{"formula": "HgPb2I4", "sg": "C2/m", "xc": "MACE-MPA-0 (machine-learned potential)", "E_f [eV atom⁻¹]": -0.70}
{"formula": "calcium zirconium sulfide (Ca6ZrS8)", "sg": "Fm-3m", "xc": "HSE06", "E_f [eV atom⁻¹]": -2.23}
{"formula": "ReMoSSe3", "sg": "P3m1", "xc": "HSE06+D3(BJ)", "E_f [eV atom⁻¹]": -0.52}
{"formula": "intermetallic Ni7Zn3", "sg": "C2/m", "case": "in the ferromagnetic phase", "xc": "MS1", "remark": "doubtful: it includes the strain energy of another functional's geometry", "E_f [eV atom⁻¹]": -0.11}
{"formula": "intermetallic BaAlGaSn2", "sg": "I-4m2", "xc": "PET-MAD-S 1.6 (machine-learned potential)", "remark": "doubtful: it relaxed to a cell whose proportions differ from the given one's by over 8%", "E_f [eV atom⁻¹]": -0.36}
{"formula": "Al6P3AsSb2", "sg": "P3m1", "xc": "revTPSS", "E_f [eV atom⁻¹]": -0.33}
{"formula": "In0.25Gd1.75O3", "sg": "Ia-3", "case": "randomly mixed alloy", "xc": "r2SCAN", "E_f [eV atom⁻¹]": -3.47}
{"formula": "Pb5SnS5Se", "sg": "Pm", "xc": "PBEsol", "E_f [eV atom⁻¹]": -0.53}
{"formula": "intermetallic LaAg5", "sg": "P6/mmm", "xc": "r2SCAN", "E_f [eV atom⁻¹]": -0.11}
{"formula": "MgCoBO4", "sg": "Pnma", "xc": "r2SCAN", "E_f [eV atom⁻¹]": -2.32}
{"formula": "kagome metal CsTi3Bi5", "xc": "rev-vdW-DF2", "E_f [eV atom⁻¹]": -0.33}
{"formula": "Y6GaAl2", "sg": "Immm", "xc": "r2SCAN", "E_f [eV atom⁻¹]": -0.36}
{"formula": "Cs4KCuO2Te", "sg": "P4/mmm", "xc": "PBEsol", "E_f [eV atom⁻¹]": -1.07}
{"formula": "intermetallic Ta3IrGa5", "sg": "P-62m", "xc": "HSE06", "E_f [eV atom⁻¹]": -0.23}
{"formula": "intermetallic Co5Pt7", "sg": "Cm", "xc": "r2SCAN", "E_f [eV atom⁻¹]": -0.10}
{"formula": "potassium osmium chloride (KOsCl6)", "sg": "C2/c", "xc": "r2SCAN+rVV10", "E_f [eV atom⁻¹]": -1.14}
{"formula": "GeSbSe2I", "sg": "C2/m", "xc": "r2SCAN+rVV10", "E_f [eV atom⁻¹]": -0.26}
{"formula": "intermetallic LaCa", "sg": "R-3m", "xc": "MACE-MPA-0 (machine-learned potential)", "E_f [eV atom⁻¹]": 0.06}
{"formula": "CoSeO4·H2O", "sg": "C2/c", "xc": "r2SCAN+U", "E_f [eV atom⁻¹]": -1.07}
{"formula": "intermetallic Ba2PtPdGa6", "sg": "R-3m", "xc": "r2SCAN+SOC", "remark": "doubtful: it includes the strain energy of another functional's geometry", "E_f [eV atom⁻¹]": -0.62}
{"formula": "Sc2NbWC3H", "sg": "R3m", "xc": "r2SCAN", "E_f [eV atom⁻¹]": -0.55}
{"formula": "B1 CaPo", "xc": "r2SCAN+rVV10", "E_f [eV atom⁻¹]": -1.63}
{"formula": "IrSbS0.25Te0.75", "sg": "P213", "case": "randomly mixed alloy", "xc": "r2SCAN", "E_f [eV atom⁻¹]": -0.47}
{"formula": "tetragonal Cd3P2", "xc": "AM05", "E_f [eV atom⁻¹]": -0.05, "measured": "formation enthalpy = -113 kJ/mol (298 K)"}
{"formula": "Ba2Ag4GeSb3", "sg": "P-4m2", "xc": "r2SCAN+rVV10", "E_f [eV atom⁻¹]": -0.52}
{"formula": "Rh5Cd2SiB2", "sg": "P4/mbm", "xc": "LDA", "E_f [eV atom⁻¹]": -0.48}
{"formula": "AlB2-type ZrB2", "xc": "vdW-DF2", "E_f [eV atom⁻¹]": -0.83, "measured": "formation enthalpy = -323 kJ/mol (298 K, oxygen bomb calorimetry)"}
{"formula": "TiRh6Ga", "sg": "P4/mmm", "xc": "r2SCAN-L", "remark": "doubtful: it includes the strain energy of another functional's geometry", "E_f [eV atom⁻¹]": -0.46}
{"formula": "AcOBr", "sg": "P4/nmm", "xc": "r2SCAN", "E_f [eV atom⁻¹]": -3.31}
{"formula": "SrHN", "sg": "I4mm", "xc": "r2SCAN", "E_f [eV atom⁻¹]": -0.80}
{"formula": "CaPtSi", "sg": "Pnma", "xc": "r2SCAN-L", "remark": "doubtful: it includes the strain energy of another functional's geometry", "E_f [eV atom⁻¹]": -0.92}
{"formula": "Pd4Cu5Si", "sg": "P-1", "xc": "r2SCAN", "E_f [eV atom⁻¹]": -0.25}